BaV4O9 (P2/c) by DFT-HSE06 => largest absolute integrated magnetization in any V atomic sphere 0.76 μB
KTlIrF6 (P-31c, no. 163) by DFT-HSE06 => largest absolute integrated magnetization in any Ir atomic sphere 0.54 μB
ZnMn2(PO4)2 (C2/c) by DFT-HSE06 => largest absolute integrated magnetization in any Mn atomic sphere 4.22 μB
Mn5W(PO4)6 (P1) by DFT-HSE06 => largest absolute integrated magnetization in any Mn atomic sphere 4.30 μB
BiCu7O12 (Im-3, no. 204) by DFT-HSE06 => largest absolute integrated magnetization in any Cu atomic sphere 1.04 μB
Cs2CrCl4 (Cmce) by DFT-HSE06 => largest absolute integrated magnetization in any Cr atomic sphere 3.47 μB
Cs2AgRuCl6 (P-3m1, no. 164) by DFT-HSE06 => largest absolute integrated magnetization in any Ru atomic sphere 0.78 μB
Rb2CeCu3F12 (Cm, no. 8) by DFT-HSE06 => largest absolute integrated magnetization in any Cu atomic sphere 0.82 μB
KIrO3 (Pn-3, no. 201) by DFT-HSE06 => largest absolute integrated magnetization in any Ir atomic sphere 0.78 μB, largest absolute integrated magnetization in any O atomic sphere 0.23 μB
Cr3Sb(PO4)6 (P1) by DFT-HSE06 => largest absolute integrated magnetization in any Cr atomic sphere 1.71 μB
NiGeTaO6 (P42nm) by DFT-HSE06 => largest absolute integrated magnetization in any Ni atomic sphere 0.94 μB
Ag4ZnF7 (C2/m, no. 12) by DFT-HSE06 => largest absolute integrated magnetization in any Ag atomic sphere 0.20 μB
PaS2 (P-62m) by DFT-HSE06 => largest absolute integrated magnetization in any Pa atomic sphere 0.89 μB
ZnMnSnO4 (Imma, no. 74) by DFT-HSE06 => largest absolute integrated magnetization in any Mn atomic sphere 4.22 μB
ZnCoP2O7 (P2_1/c, no. 14) by DFT-HSE06 => largest absolute integrated magnetization in any Co atomic sphere 2.65 μB
KEuFeO3 (Cmcm, no. 63) by DFT-HSE06 => largest absolute integrated magnetization in any Eu atomic sphere 6.53 μB, largest absolute integrated magnetization in any Fe atomic sphere 3.60 μB, largest absolute integrated magnetization in any O atomic sphere 0.25 μB
Cu7V6O19 (P-1, no. 2) by DFT-HSE06 => largest absolute integrated magnetization in any Cu atomic sphere 0.73 μB
FePtCl6·6H2O (P-1, no. 2) by DFT-HSE06 => largest absolute integrated magnetization in any Fe atomic sphere 3.51 μB
RaVSi2O7 (I4/mmm) by DFT-HSE06 => largest absolute integrated magnetization in any V atomic sphere 0.69 μB
K4MnF6 (R-3c, no. 167) by DFT-HSE06 => largest absolute integrated magnetization in any Mn atomic sphere 4.27 μB
BiCrO3 (C2/c, no. 15) by DFT-HSE06 => largest absolute integrated magnetization in any Cr atomic sphere 2.45 μB; vs experiment: ordered moment 2.55 μB (for Cr, by neutron diffraction)
K2TiCl4F (P4/mmm) by DFT-HSE06 => largest absolute integrated magnetization in any Ti atomic sphere 0.69 μB
CuMgP2O7 (C2, no. 5) by DFT-HSE06 => largest absolute integrated magnetization in any Cu atomic sphere 0.80 μB
BaZn3F9 (P6/mmm) by DFT-HSE06 => largest absolute integrated magnetization in any Zn atomic sphere 0.12 μB, largest absolute integrated magnetization in any F atomic sphere 0.12 μB
Ho7FeI12 (R-3, no. 148) by DFT-HSE06 (remark: 4f moments left out) => largest absolute integrated magnetization in any Fe atomic sphere 1.39 μB, largest absolute integrated magnetization in any Ho atomic sphere 0.11 μB
KSrMnCl5 (C2/c, no. 15) by DFT-HSE06 => largest absolute integrated magnetization in any Mn atomic sphere 4.35 μB
NbVO4 (C2/m, no. 12) by DFT-HSE06 => largest absolute integrated magnetization in any V atomic sphere 1.49 μB
Cs2CdMnCl6 (Fm-3m, no. 225) by DFT-HSE06 => largest absolute integrated magnetization in any Mn atomic sphere 4.49 μB
RbTlFeBr4 (P2_1, no. 4) by DFT-HSE06 => largest absolute integrated magnetization in any Fe atomic sphere 3.52 μB
Mg(VO)4(PO4)4 (P1, no. 1) by DFT-HSE06 => largest absolute integrated magnetization in any V atomic sphere 0.74 μB
Na2Mn(SeO4)2·2H2O (P21/c) by DFT-HSE06 => largest absolute integrated magnetization in any Mn atomic sphere 4.28 μB
CeAm2O4 (Pbam) by DFT-HSE06 => largest absolute integrated magnetization in any Am atomic sphere 5.72 μB, largest absolute integrated magnetization in any Ce atomic sphere 0.94 μB